At the r2SCAN+rVV10 level, rhombohedral AgScO2(01-12) deposited on cubic SnTe(100) shows a work of separation of 0.631 J/m², a shortest distance across of 2.35 Å and an interface dipole of -0.483 eV.

At the r²SCAN level, Fe2BaGeN2 (space group P2_1/m) shows a plasma frequency of 0.97 eV, a rms Fermi velocity of 1.64 ×10⁵ m/s, a resistivity times mean free path of 94.0 ×10⁻¹⁶ Ω m², a lowest plasma frequency of 0.39 eV, a highest plasma frequency of 1.46 eV and a resistivity times mean free path along best axis of 45.2 ×10⁻¹⁶ Ω m².

At the PET-OMAD-S (machine-learned potential) level, D022 InPd3 ((110) biaxial strain, ε = +2%) shows an energy relative to the unstrained cell of 7.642 meV/atom and a mean in-plane stress, positive in tension of 3.902 GPa.

According to DFT-LDA, YAg (space group Pm-3m) has a volume of 22 Å³ per atom. In experiments on YAg (Pm-3m), the volume is 23.70 Å³/atom (diffraction).

At the r2SCAN+U level, CuErO2 (space group P6_3/mmc) shows a formation energy of -2.7 eV per atom.

According to r2SCAN+rVV10, NpKTe2 (space group R-3m) has a nearest neighbours (Np–Te) of 3.18 Å and a nearest neighbours (K–Te) of 3.50 Å.

At the r2SCAN+U level, MnP2O7 (space group P-1) (T/K = 600) shows a lattice thermal conductivity within one 100 nm grain (a) of 4.3 W/(m K), a lattice thermal conductivity within one 100 nm grain (b) of 3.4 W/(m K) and a lattice thermal conductivity within one 100 nm grain (c) of 2.7 W/(m K).

According to r²SCAN, a substitutional Sn impurity (Ga or In site) at the In0.5Ga0.5As/InP(001) interface (at a coverage of 1.43 × 10¹⁴ atoms cm⁻²) has an energy relative to the main interface site (in place of In, in the interior of InP) of 0.18 eV, an energy relative to the main interface site (in place of In, in the seventh atomic layer of InP) of 0.18 eV, an energy relative to the main interface site (in place of In, in the third atomic layer of InP) of 0.13 eV, an energy relative to the main interface site (in place of In, in the first atomic layer of InP) of 0.08 eV, an energy relative to the main interface site (in place of In, in the second atomic layer of In0.5Ga0.5As) of 0.00 eV and an energy relative to the main interface site (in place of Ga, in the second atomic layer of In0.5Ga0.5As) of 0.04 eV.

According to r2SCAN+rVV10, CdTl3Na3Cl8 (space group R-3m) has an energy above hull of 37 meV/atom, a cohesive energy of 3.09 eV/atom, a density of 4.34 g/cm³ and a formation energy with spin-orbit coupling of -1.569 eV/atom.

According to r2SCAN+rVV10, SnAu2BaSe4 (space group I222) has an electron density of states mass of 0.66 m_e, an effective density of conduction states at 300 K of 1.3e+19 per cm³, a distance to the next conduction band of 1.22 eV, a hole mass of 0.50 m_e, a hole density of states mass of 0.66 m_e and an effective density of valence states at 300 K of 1.3e+19 per cm³.

According to r²SCAN, AuAg6Ge (space group Amm2) has an absorption of a small sphere in water (400 to 700 nm) of 19 μm²/μm³ and an absorption of a small sphere in water (700 to 1350 nm) of 2.6 μm²/μm³.

According to BEEF-vdW, GaIn2Ru6Hf3 (space group Immm) has a volume of 17 Å³ per atom.